Researchers measured Fe2CrAl (Fm-3m, 16 atoms per cell, 295 K, powder X-ray diffraction) and found that its unit cell volume is 194.2 Å³, or 12.14 Å³ per atom.

Researchers measured BH4C3O2 (P-1, Z = 2, 293 K, diffraction) and found that its unit cell volume is 186 Å³, or 9.30 Å³ per atom.